DFT results

r²SCAN+rVV10 run on GdCCl (C2/m) finished: calculated energy band gap = 0.00 eV
r2SCAN run on YSi2 (R-3m) finished: calculated energy band gap = 0.00 eV [measured: YSi2 (phase not stated): band gap = 0 eV (metallic, no gap)]
MS2 run on cubic CsK2Sb finished: calculated energy band gap = 1.56 eV [measured: band gap = 1.0 eV]
LDA run on NbW (Pm-3m) finished: calculated energy band gap = 0.00 eV
HSE06 run on otavite (CdCO3) finished: calculated energy band gap = 4.72 eV
DD-r²SCANH with spin-orbit coupling run on ilmenite NaBiO3 finished: calculated energy band gap = 3.59 eV [measured: band gap = 2.53 eV]
GW (G₀W₀@PBEsol) run on InGaPAs (R3m) finished: calculated energy band gap = 1.05 eV
HSE06 run on Cs2RhH5 (P4/mmm) finished: calculated energy band gap = 1.96 eV
r2SCAN run on NaNCO (R3m), (0001) in-plane biaxial strain of +1.5%, no out-of-plane cell relaxation finished: calculated energy band gap = 4.96 eV
PBEsol+D3(BJ) run on SrAlSiH (P3m1) finished: calculated energy band gap = 0.32 eV [measured: optical gap = 0.63 eV (at an unstated temperature, by optical absorption)]
mBJ run on α-NaCoO2 finished: calculated energy band gap = 3.99 eV
G0W0 with spin-orbit coupling run on elpasolite Cs2KBiF6 finished: calculated energy band gap = 7.27 eV